Calculated properties

crystal; symmetry; case; method; volume [Å³ per atom]; experiment
PrScO3; Pnma; -; revPBE+D3; 13; volume = 13.01 Å³/atom (298 K, diffraction)
KFeSe2; C2/c; -; PET-OMat-S (machine-learned potential); 28; -
Ni3RhB2; C2/m; -; r2SCAN meta-GGA; 10; -
SrCoO6Br; P312; uniaxial [0001] strain of +0.5%; DFT (PBEsol); 12; -
C28H24N2O4Te4; P-1; -; r2SCAN+rVV10; 11; -
monoclinic SrAl2O4; -; -; rigid-ion Morse (force field); 13; volume = 13.71 Å³/atom (diffraction)
La2PdSi3; Pmm2; +1% (001) biaxial strain; HSE06 hybrid DFT; 22; -
WCd12; Im-3; -; r2SCAN meta-GGA; 22; -